Q: What does PET-OMAD-S (machine-learned potential) give for CdGeN2 (R-3m)?
A: The entropy at 298.15 K is 88.48 J/(mol K).

Q: What does PBEsol give for AlAg2Li (Fm-3m, No. 225)?
A: The lowest Γ-point phonon frequency excluding acoustic modes (imaginary reported as negative) is 106.3 cm⁻¹, the orientation-averaged linear thermal expansion coefficient αL(300 K) is 19.00 ×10⁻⁶ K⁻¹, the Grüneisen coefficient at a temperature of 300 K is 1.971, the constant-pressure heat capacity (Cp) at 300 K is 94.64 J/(mol K) and the entropy at 298.15 K is 132.52 J/(mol K).

Task: estimate the PET-OMAD-S (machine-learned potential) result for akimotoite (magnesium metasilicate) (MgSiO3) (R-3, No. 148).
Answer: lowest Γ-point phonon frequency excluding acoustic modes (imaginary reported as negative) 278.1 cm⁻¹, orientation-averaged linear thermal expansion coefficient αL(300 K) 6.787 ×10⁻⁶ K⁻¹, basal-plane linear expansion coefficient α⊥ at 300 K 6.201 ×10⁻⁶ K⁻¹, αc at 300 K 7.960 ×10⁻⁶ K⁻¹, Grüneisen coefficient at a temperature of 300 K 1.311 and constant-pressure heat capacity (Cp) at 300 K 81.00 J/(mol K)
Experimentally, it has a linear thermal expansion coefficient of 8.13 10⁻⁶/K (298 to 876 K, X-ray cell volumes), a linear thermal expansion coefficient of 10 10⁻⁶/K (ilmenite, along c, 298 to 876 K) and a heat capacity of 77 J/(mol K) (300 K, smoothed fit to three published calorimetric data sets). Experimentally, MgSiO3 (orthorhombic) has a Grüneisen parameter of 0.926 (298 K, from measured expansion, bulk modulus and heat capacity).

Q: What does PET-OMAD-S (machine-learned potential) give for cubic tantalum(IV) carbide (TaC) (at 6 GPa)?
A: The orientation-averaged linear thermal expansion coefficient αL(300 K) is 6.042 ×10⁻⁶ K⁻¹, the Grüneisen coefficient at a temperature of 300 K is 2.141, the constant-pressure heat capacity (Cp) at 300 K is 36.68 J/(mol K) and the entropy at 298.15 K is 45.90 J/(mol K).
Measurements on TaC (Fm-3m) at ambient pressure find a linear thermal expansion coefficient of 6.3 10⁻⁶/K (mean), a heat capacity of 36.8 J/(mol K) (298.15 K) and a standard entropy of 10.11 cal/(mol K) (298 K).

Q: What does PBEsol, harmonic, at constant volume give for sodium beryllate (Na2BeO2) (Ibam, No. 72)?
A: The harmonic Cv(298 K) from PBEsol is 93.5 J/(mol K).

Task: estimate the PBEsol result for CsCaH3 (Pm-3m).
Answer: lowest Γ-point phonon frequency excluding acoustic modes (imaginary reported as negative) 113.8 cm⁻¹, orientation-averaged linear thermal expansion coefficient αL(300 K) 16.91 ×10⁻⁶ K⁻¹, Grüneisen coefficient at a temperature of 300 K 0.868, constant-pressure heat capacity (Cp) at 300 K 84.20 J/(mol K) and entropy at 298.15 K 107.75 J/(mol K)

Q: What does PBEsol give for ZnHgTe2 (P-4m2, No. 115)?
A: The lowest Γ-point phonon frequency excluding acoustic modes (imaginary reported as negative) is 29.51 cm⁻¹, the orientation-averaged linear thermal expansion coefficient αL(300 K) is 6.786 ×10⁻⁶ K⁻¹, the Grüneisen coefficient at a temperature of 300 K is 0.732, the constant-pressure heat capacity (Cp) at 300 K is 97.56 J/(mol K) and the entropy at 298.15 K is 188.48 J/(mol K).

Task: estimate the r2SCAN, harmonic result for double perovskite Ba2ScNbO6 (Fm-3m).
Answer: upper-to-lower edge frequency ratio of the lowest phonon band gap (r2SCAN, 1 if no gap) 1.06, r2SCAN ZPE 55.7 meV atom⁻¹, DFT (r2SCAN) vibrational entropy at T = 298 K 231 J/(mol K) and frequency of the octahedral tilting phonon from r2SCAN (imaginary values given as negative) 109 cm⁻¹

Q: What does PET-OMAD-S (machine-learned potential) give for niobium monophosphide (NbP) (P-6m2, No. 187)?
A: The orientation-averaged linear thermal expansion coefficient αL(300 K) is 7.346 ×10⁻⁶ K⁻¹, the Grüneisen coefficient at a temperature of 300 K is 1.619, the constant-pressure heat capacity (Cp) at 300 K is 43.72 J/(mol K) and the entropy at 298.15 K is 44.94 J/(mol K).

Task: estimate the r2SCAN, quasi-harmonic to first order, at constant pressure result for SrS2 (P4/mbm).
Answer: CP (r²SCAN, T = 300 K) 70.5 J/(mol K)

Q: What does PET-OMAD-S (machine-learned potential) give for Al4Sb3P (P-43m)?
A: The orientation-averaged linear thermal expansion coefficient αL(300 K) is 3.735 ×10⁻⁶ K⁻¹, the Grüneisen coefficient at a temperature of 300 K is 0.463, the constant-pressure heat capacity (Cp) at 300 K is 179.20 J/(mol K) and the entropy at 298.15 K is 244.00 J/(mol K).

Q: What does LDA give for muriate of potash (KCl) (at 8 GPa)?
A: The constant-pressure heat capacity (Cp) at 300 K is 47.10 J/(mol K) and the entropy at 298.15 K is 65.44 J/(mol K).
Measurements on KCl (Fm-3m) at ambient pressure find a heat capacity of 51.3 J/(mol K) (298 K). Measurements on KCl (sylvite, Fm-3m) at ambient pressure find a standard entropy of 82.59 J/(mol K) (298 K).

Q: What does PBEsol, harmonic give for CuSmO3 (R-3c, No. 167)?
A: The upper bound over lower bound of the lowest phononic bandgap from DFT-PBEsol (taken as 1 without a gap) is 1.02, the PBEsol zero-point energy is 56.0 meV atom⁻¹ and the harmonic lattice entropy at 298 K from PBEsol phonons is 114.5 J/(mol K).

Q: What does r2SCAN+rVV10, harmonic, at constant volume give for InNaTe (Cmcm, No. 63)?
A: The constant-volume heat capacity at 298 K (r2SCAN, harmonic approximation) is 72.9 J/(mol K).

Task: estimate the PBEsol, quasi-harmonic to first order, at constant pressure, with the electrons' part, if any result for Be2MgP2 (P-3m1, No. 164).
Answer: PBEsol specific heat at constant pressure at 300 K 101.5 J/(mol K)

Q: What does PET-OMAD-S (machine-learned potential) give for La2PSe (P4/mmm, No. 123)?
A: The orientation-averaged linear thermal expansion coefficient αL(300 K) is 15.56 ×10⁻⁶ K⁻¹, the Grüneisen coefficient at a temperature of 300 K is 2.148, the constant-pressure heat capacity (Cp) at 300 K is 98.96 J/(mol K) and the entropy at 298.15 K is 155.12 J/(mol K).

Q: What does PET-OMAD-S (machine-learned potential) give for fluorite-type Ga2Au?
A: The lowest Γ-point phonon frequency excluding acoustic modes (imaginary reported as negative) is 140.4 cm⁻¹, the orientation-averaged linear thermal expansion coefficient αL(300 K) is 15.38 ×10⁻⁶ K⁻¹, the Grüneisen coefficient at a temperature of 300 K is 1.815, the constant-pressure heat capacity (Cp) at 300 K is 74.40 J/(mol K) and the entropy at 298.15 K is 128.49 J/(mol K).

Q: What does PBEsol give for BAl2P2As (I-4m2, No. 119)?
A: The lowest Γ-point phonon frequency excluding acoustic modes (imaginary reported as negative) is 91.46 cm⁻¹, the orientation-averaged linear thermal expansion coefficient αL(300 K) is 3.757 ×10⁻⁶ K⁻¹, the Grüneisen coefficient at a temperature of 300 K is 0.584, the constant-pressure heat capacity (Cp) at 300 K is 120.84 J/(mol K) and the entropy at 298.15 K is 123.84 J/(mol K).

Q: What does r2SCAN+rVV10, harmonic, at constant volume give for Pt2PdCs2S4 (Fmmm, No. 69)?
A: The constant-volume heat capacity at 298 K (r2SCAN, harmonic approximation) is 207.0 J/(mol K).

Task: estimate the r2SCAN+rVV10, harmonic, at constant volume result for PtRb2P2 (Cmcm, No. 63) (element: Rb).
Answer: constant-volume heat capacity at 298 K (r2SCAN, harmonic approximation) 117.0 J/(mol K)

Task: estimate the r2SCAN, harmonic result for alpha-silver gallate (AgGaO2) (R-3m, No. 166).
Answer: DFT (r2SCAN) vibrational entropy at T = 298 K 88.0 J/(mol K), lowest phonon frequency at cell-doubling wave vectors from r2SCAN (negative values denote imaginary modes) 33 cm⁻¹, highest Γ-point phonon frequency without LO-TO splitting (r2SCAN) 670 cm⁻¹, phonon DOS centroid (r2SCAN) 325 cm⁻¹, r2SCAN ZPE 60.4 meV atom⁻¹ and r²SCAN minimum phonon frequency (negative if imaginary, otherwise set to 0) 0 cm⁻¹
Experimentally, AgGaO2 (R-3m) has a highest zone-centre phonon of 674 cm⁻¹ (3-layer polytype, powder, Raman).

Q: What does PBEsol, harmonic give for YAgSe2 (P-3m1) (element: Ag)?
A: The upper bound over lower bound of the lowest phononic bandgap from DFT-PBEsol (taken as 1 without a gap) is 1, the PBEsol zero-point energy is 21.8 meV atom⁻¹, the harmonic lattice entropy at 298 K from PBEsol phonons is 168.4 J/(mol K), the harmonic Cv(298 K) from PBEsol is 96.8 J/(mol K), the phonon band centre of the Ag sublattice (DFT-PBEsol) is 63 cm⁻¹ and the PBEsol rms displacement of Ag along one axis at 298 K is 0.152 Å.

Task: estimate the PET-OMAD-S (machine-learned potential) result for AlB2-type MgB2 (P6/mmm).
Answer: orientation-averaged linear thermal expansion coefficient αL(300 K) 5.210 ×10⁻⁶ K⁻¹, Grüneisen coefficient at a temperature of 300 K 0.832, constant-pressure heat capacity (Cp) at 300 K 48.00 J/(mol K) and entropy at 298.15 K 33.93 J/(mol K)
In the lab, it shows a linear thermal expansion coefficient of 8.3 10⁻⁶/K (298 K, approximate value), a heat capacity of 11.43 cal/(mol K) (293 K) and a standard entropy of 8.6 cal/(mol K) (298 K).

Task: estimate the PBEsol, harmonic, at constant volume result for Th2BiN2 (I4/mmm, No. 139) (element: Bi).
Answer: harmonic Cv(298 K) from PBEsol 106.0 J/(mol K)